First-principles data

Crystal & Space group & Case & experiment & Method & Remark & Top optical phonon [cm⁻¹] \\
\hline
PtAuGa & #194 & - & - & MACE-MPA-0 (machine-learned potential) & without LO-TO splitting & 182 \\
ZnGa$_{7}$ & #225 & - & - & PET-OMat-S (machine-learned potential) & without LO-TO splitting & 135 \\
CuAl2-type Ta$_{2}$Ni & - & under biaxial strain of -1.5% in the (001) plane & - & PBEsol & without LO-TO splitting & 333 \\
RbAgNb$_{4}$P$_{2}$S$_{20}$ & #1 & - & - & HSEsol & without LO-TO splitting & 632 \\
RbIrS$_{2}$ & #164 & - & - & r²SCAN & without LO-TO splitting & 346 \\
InAlSb2 & R3m & - & - & rev-vdW-DF2 & without LO-TO splitting & 297 \\
ThMn$_{2}$Ge$_{2}$ & #139 & - & - & r²SCAN & without LO-TO splitting & 247 \\
BaCaMgSbAs & #36 & - & - & r2SCAN+rVV10 & without LO-TO splitting & 286 \\
AgHg$_{2}$GaSe$_{4}$ & #121 & - & - & PET-OMAD-S (machine-learned potential) & without LO-TO splitting & 228 \\
K2Mg2PSb & P4mm & - & - & PBEsol & without LO-TO splitting & 301 \\
Ti6O & P-31m & +3.6% uniaxial strain along [0001] & - & HSE06 & without LO-TO splitting & 484 \\
CaClI & #12 & -1.5% strain applied along the [001] axis & - & r2SCAN+D3(BJ) & without LO-TO splitting & 247 \\
B2 RhZn & - & - & - & r²SCAN & without LO-TO splitting & 228 \\
fluorite-type PtGa$_{2}$ & #225 & - & - & r²SCAN & without LO-TO splitting & 168 \\
Ru$_{3}$AgCu$_{2}$ & #156 & - & - & MACE-MPA-0 (machine-learned potential) & without LO-TO splitting & 234 \\
GeB$_{4}$O$_{7}$ & #31 & - & - & r²SCAN & without LO-TO splitting & 1354 \\
SrCa5Te6 & C2/m & - & - & r2SCAN+rVV10 & without LO-TO splitting & 217 \\
InGa$_{3}$Sb$_{4}$ & #25 & - & - & r²SCAN & without LO-TO splitting & 219 \\
BaSrSbBr & #160 & - & - & PBEsol & without LO-TO splitting & 126 \\
RbMoBr$_{6}$ & #15 & - & - & r2SCAN+U+rVV10 & without LO-TO splitting & 253 \\
In$_{2}$Al$_{2}$As$_{3}$Sb & #160 & +2% strain applied along the [1$\bar{1}$00] axis & - & PET-OMat-S (machine-learned potential) & without LO-TO splitting & 340 \\
CsRb$_{3}$Br$_{8}$ & #8 & - & - & r²SCAN & without LO-TO splitting & 210 \\
ZnVF$_{6}$ & #2 & - & - & r2SCAN+U & without LO-TO splitting & 650 \\
CoAuSn$_{4}$ & #123 & - & - & PBEsol & without LO-TO splitting & 174 \\
Ta3AlC2 & P63/mmc & at 8 GPa & - & r²SCAN & without LO-TO splitting & 726 \\
Sc$_{3}$GaPb & #221 & - & - & LDA & without LO-TO splitting & 363 \\
LaRu$_{2}$Si$_{2}$N & #139 & -1.5% strain applied along the [110] axis & - & r²SCAN & without LO-TO splitting & 962 \\
ZnMn2O4 & I41/amd & - & highest zone-centre phonon 679 cm⁻¹ (tetragonal spinel, ceramic, 300 K, micro-Raman scattering) & r2SCAN+U & without LO-TO splitting & 670 \\
In$_{2}$GaN$_{3}$ & #164 & under biaxial strain of -2% in the (0001) plane & - & PBEsol & without LO-TO splitting & 585 \\
Au$_{4}$Ag$_{5}$ & #139 & - & - & SevenNet-0 (machine-learned potential) & without LO-TO splitting & 120 \\
Y$_{3}$Sc$_{2}$Al$_{2}$N$_{7}$ & #139 & - & - & PET-OMat-S+D3(BJ) (machine-learned potential) & without LO-TO splitting & 809 \\
Cu3AsS4 & P-43m & +3% biaxial strain in the (111) plane & - & r²SCAN & without LO-TO splitting & 310 \\